BaV2Ni2O8 (R-3, hexagonal axes, 39 atoms per cell, diffraction) | experimental | volume of the unit cell 490.7 Å³
BeBr2 (Ibam, 12 atoms per cell, diffraction) | experimental | volume of the unit cell 321.2 Å³
BaRuO3 (R-3m, hexagonal axes, Z = 9, diffraction) | experimental | volume of the unit cell 620.2 Å³
YbAlO3 (Pnma, Z = 4, 295 K) | experimental | volume of the unit cell 199.8 Å³
BaSnF4 (tetragonal, P4/nmm, 12 atoms per cell, powder, precipitated and leached in water, crystallites about 7 by 21 nm, X-ray diffraction) | experimental | volume of the unit cell 216.9 Å³
Ca2FeO3Cl (P4/nmm, Z = 2) | experimental | volume of the unit cell 201.5 Å³
LaFeSi (PbFCl type, P4/nmm, Z = 2) | experimental | volume of the unit cell 118.5 Å³
EuAl4 (BaAl4 type, I4/mmm, 10 atoms per cell) | experimental | volume of the unit cell 215.9 Å³
MoN2 (R3m, hexagonal axes, 9 atoms per cell, powder, 300 K, hexagonal setting, X-ray diffraction refinement) | experimental | volume of the unit cell 112.4 Å³
Si (cubic, Fd-3m, 8 atoms per cell) | experimental | volume of the unit cell 159.2 Å³
KNa2BO3 (Pmmn, Z = 2, diffraction) | experimental | volume of the unit cell 188.4 Å³
MgTa2O6 (P42/mnm, Z = 2, 300 K, powder X-ray diffraction) | experimental | volume of the unit cell 204.5 Å³